First-principles data

Task: estimate the HSE06 result for PbBrCl (P4/nmm).
Answer: calculated direct band gap 4.40 eV

Q: What does r2SCAN give for Sr2BeSi2O7 (P-421m)?
A: The calculated direct band gap is 5.90 eV.

Task: estimate the r2SCAN result for BaLaCuO₄ (#107).
Answer: calculated direct band gap 0.69 eV

Q: What does r2SCAN+U give for Mg4Ni2SiO8 (I4/mmm)?
A: The calculated direct band gap is 3.93 eV.

Task: estimate the HSE06 result for SrCeN₂ (#166).
Answer: calculated direct band gap 2.12 eV

Task: estimate the r2SCAN result for CuZnSeBr (#156).
Answer: calculated direct band gap 0.53 eV

Task: estimate the HSE06 result for Na2La3O(BO3)3 (Cm).
Answer: calculated direct band gap 5.12 eV

Q: What does r2SCAN give for Ti2Os3Si (P-3m1)?
A: The calculated direct band gap is 0.14 eV.

Task: estimate the r2SCAN+rVV10 result for CsRbI₂ (#166).
Answer: calculated direct band gap 4.42 eV

Q: What does r2SCAN+rVV10 give for TlVBr₃ (#194)?
A: The calculated direct band gap is 1.95 eV.

Task: estimate the HSE06 result for Ba3WO6 (Fm-3m).
Answer: calculated direct band gap 4.15 eV and density ρ 6.66 g/cm3

Q: What does HSE06 give for ε-MoO₃?
A: The calculated direct band gap is 4.26 eV.
As measured, MoO3 (orthorhombic alpha-MoO3, Pnma) has a smallest direct gap of 3.2 eV (nanostructure, diffuse reflectance spectroscopy).